DFT results

When a substitutionally disordered alloy of Ca₀.₂₅Tm₀.₇₅Ni₂Ge₂ (I4/mmm) is calculated with r2SCAN meta-GGA, the volume is 15.7 Å³/atom.
When Zr₃PtB₃ (Cmmm) is calculated with r2SCAN meta-GGA, the volume is 13.5 Å³/atom.
We ran DFT (PBEsol) on ZrSn₃O₈ (Immm) and found that its volume is 12.4 Å³/atom.
We ran DFT (PBEsol) on HfTi3C2N2 (R3m) and found that its volume is 10.2 Å³/atom.
We ran OFR2 on Ni4N (Pm-3m) and found that its volume is 10.0 Å³/atom.
When Sr₄In₂N (I4₁/amd) is calculated with r2SCAN+rVV10, the volume is 29.6 Å³/atom.
We ran r2SCAN+D3(BJ)-ATM on Hg4Se2STe (Amm2) and found that its volume is 29.7 Å³/atom.
When NiCu6 (C2/m) is calculated with DFT (PBEsol), the volume is 11.1 Å³/atom.
We ran r2SCAN meta-GGA on C14 MgIr₂ and found that its volume is 16.1 Å³/atom. In experiments on MgIr2 (P63/mmc), the volume is 16.17 Å³/atom (diffraction).
When URhSn (P-62m) is calculated with PET-OMat-S (machine-learned potential), the volume is 21.2 Å³/atom.
We ran r2SCAN+rVV10 on NbVO₄F₂ (P3₁) and found that its volume is 12.5 Å³/atom.
When Pd2PtNi5 (Cmmm) is calculated with PET-OMat-S (machine-learned potential), the volume is 12.6 Å³/atom.
When NiPt5Fe2 (I4/mmm) is calculated with EAM (force field), the volume is 13.4 Å³/atom.
We ran r2SCAN meta-GGA on MgScReN₄ (Imma) and found that its volume is 11.7 Å³/atom.
When AgInSi₂As₄ (I-4) is calculated with r2SCAN meta-GGA, the volume is 23.5 Å³/atom.
When Pd₃Cu₂In₂ (R-3m) (+1% biaxial strain in the (0001) plane) is calculated with HSE06 hybrid DFT, the volume is 16.3 Å³/atom.
When silver sulfide (Ama2) is calculated with r2SCAN meta-GGA, the volume is 22.5 Å³/atom. Experiment gives Ag2S (P21/c) a volume of 17.97 Å³/atom (diffraction).
When MgAl₂WN₄ (P6₃/mmc) is calculated with HSE06 hybrid DFT, the volume is 10.0 Å³/atom.
We ran r2SCAN meta-GGA on Fe3Co5 (Amm2) and found that its volume is 11.3 Å³/atom.
We ran BLYP on BaLa₂ZnO₅ (I4/mcm) and found that its volume is 16.3 Å³/atom. When it is measured, the volume is 15.38 Å³/atom (diffraction).
We ran PET-OMat-S (machine-learned potential) on ordered In₀.₅Ga₀.₅As₀.₂₅P₀.₅Sb₀.₂₅ (P2) and found that its volume is 26.6 Å³/atom.
When Au₂Sb₃ (R-3m) is calculated with r2SCAN+D4, the volume is 24.0 Å³/atom.
When CuZn₂Al (Pmmn) is calculated with r2SCAN meta-GGA, the volume is 13.7 Å³/atom.
When Ba2GeO4 (I4/mmm) (+2% uniaxial strain along [001]) is calculated with MACE-MPA-0 (machine-learned potential), the volume is 15.6 Å³/atom.
When MgCdZn4Se6 (P3m1) (-2.25% uniaxial strain along [1-100]) is calculated with HSE06 hybrid DFT, the volume is 24.4 Å³/atom.
We ran r2SCAN+U on FeSiO3 (C2/c) and found that its volume is 11.2 Å³/atom. In the lab, FeSiO3 (Pbca) shows a volume of 10.94 Å³/atom (diffraction).
We ran r2SCAN+D3(BJ) on CaThBr₆ (Pmma) and found that its volume is 29.2 Å³/atom.
We ran r2SCAN meta-GGA on Co₂Al₃ (I4/mmm) and found that its volume is 12.2 Å³/atom.
When Ca3Mn2O5 (Immm) is calculated with rigid-ion Morse (force field) (remark: doubtful: it relaxed to a cell whose proportions differ from the given one's by over 8%), the volume is 13.1 Å³/atom.
We ran r2SCAN+rVV10 on Au₂VSb (C2/m) and found that its volume is 19.2 Å³/atom.
When Mg2BeHgZn2Te6 (C2) is calculated with MACE-MPA-0 (machine-learned potential), the volume is 31.1 Å³/atom.
When SbAsN6 (R3) (+0.5% uniaxial strain along [11-20]) is calculated with DFT (PBEsol), the volume is 11.7 Å³/atom.